Experiment gives unstrained ScN (Fm-3m) a volume of 10.94 Å³/atom (diffraction).
Task: estimate the r2SCAN result for rock-salt ScN (Fm-3m) (-1% [001] uniaxial strain).
Answer: volume 11.3 Å³/atom

When ZrC (Fm-3m) is measured, the volume is 12.98 Å³/atom (298 K, diffraction).
Q: What does MACE-MPA-0 (machine-learned potential) give for B1 ZrC?
A: The volume is 13.2 Å³/atom.

Task: estimate the LDA result for Ga2PSb (R-3m).
Answer: volume 19.3 Å³/atom

Q: What does vdW-DF-cx give for Mo3TiN4 (Pm-3m)?
A: The volume is 9.8 Å³/atom.

When ZnTe (F-43m) is measured, the volume is 28.08 Å³/atom (diffraction).
Task: estimate the HSE06 result for zinc-blende ZnTe.
Answer: volume 29.1 Å³/atom

In experiments on CdCrO4 (Cmcm), the volume is 14.29 Å³/atom (diffraction).
Q: What does PBE give for CdCrO4 (Cmcm)?
A: The volume is 15.1 Å³/atom.

Task: estimate the r2SCAN result for CaCrSb (P4/nmm).
Answer: volume 24.8 Å³/atom

Measurements on Ba2PCl (R-3m) find a volume of 35.15 Å³/atom (diffraction).
Task: estimate the HSEsol result for Ba2PCl (R-3m).
Answer: volume 34.3 Å³/atom

Task: estimate the r2SCAN result for Si12O23 (C2).
Answer: volume 15.2 Å³/atom

Task: estimate the r2SCAN result for La2CeO5 (Imm2) (spin polarisation off).
Answer: volume 16.8 Å³/atom

Task: estimate the PBE result for KMnS2 (I-42d).
Answer: volume 24.3 Å³/atom

Q: What does r2SCAN give for BaNiSb (P-6m2)?
A: The volume is 28.1 Å³/atom.

In the lab, Ga (Cmce) at ambient pressure shows a volume of 19.59 Å³/atom (diffraction).
Q: What does PBEsol give for Ga (Cmce) (at a pressure of 5 GPa)?
A: The volume is 17.8 Å³/atom.

Task: estimate the r2SCAN+rVV10 result for CsHgSbS3 (Cmc21).
Answer: volume 29.1 Å³/atom

Q: What does r2SCAN give for Ca2ZnSi3 (P6/mmm)?
A: The volume is 20.7 Å³/atom.

Q: What does r2SCAN+rVV10 give for RaCl2 (Fm-3m)?
A: The volume is 34.8 Å³/atom.

Task: estimate the r2SCAN+rVV10 result for Cs2AgHgF6 (I4/mmm).
Answer: volume 18.4 Å³/atom

Q: What does PBEsol give for ThIrSn (P-62m)?
A: The volume is 22.1 Å³/atom.

Q: What does r2SCAN give for Sr2Ni2O5 (Pbam)?
A: The volume is 12.1 Å³/atom.

Q: What does PBEsol give for Zn2STe (P3m1) (biaxial ε∥ = +2%, (0001) plane)?
A: The volume is 24.1 Å³/atom.

Experimentally, unstrained In6Se7 (P21) has a volume of 25.55 Å³/atom (diffraction).
Q: What does SevenNet-0 (machine-learned potential) give for In6Se7 (P21/m) (+1% uniaxial strain along [100])?
A: The volume is 27.2 Å³/atom.

Q: What does HSE06 give for LuBiF6 (P-6)?
A: The volume is 14.1 Å³/atom.

Task: estimate the r2SCAN result for BaSrSn2P2 (P4mm).
Answer: volume 30.8 Å³/atom

Task: estimate the r2SCAN+rVV10 result for LiInTe2 (I41/amd).
Answer: volume 27.2 Å³/atom

Q: What does r2SCAN give for TmRh2P2 (P-3m1)?
A: The volume is 16.7 Å³/atom.

Q: What does PBEsol give for MgGeN2 (R-3m) (+1.6% uniaxial strain along [0001])?
A: The volume is 9.6 Å³/atom.

Task: estimate the PBE result for B4 MgSe (biaxial ε∥ = +2%, (0001) plane).
Answer: volume 28.0 Å³/atom

Task: estimate the r2SCAN+rVV10 result for PdThN (P4/nmm).
Answer: volume 19.5 Å³/atom

Task: estimate the r2SCAN result for CsLaHg2Cd2 (P-3m1).
Answer: volume 33.7 Å³/atom

Q: What does PET-MAD-S 1.6 (machine-learned potential) give for WRu2 (I4/mmm)?
A: The volume is 14.4 Å³/atom.

Task: estimate the r2SCAN result for B2 RuSi.
Answer: volume 12.4 Å³/atom

Task: estimate the r2SCAN result for BaCu2Te2 (Pnma).
Answer: volume 25.9 Å³/atom